composition, source, unit cell volume [Å³]
"ZnPt3 (AuCu3 I type (L1_2), Pm-3m, Z = 1)", lab-measured, 59
"Li8Pr7Ge10 (Cmmm, 50 atoms per cell, 200 K, diffraction)", lab-measured, 1024
"SrLi2GeS4 (I-42m, 16 atoms per cell, 293 K, diffraction)", lab-measured, 331.7
"ZrPd2 (MoSi2 type, I4/mmm, 6 atoms per cell)", lab-measured, 101.5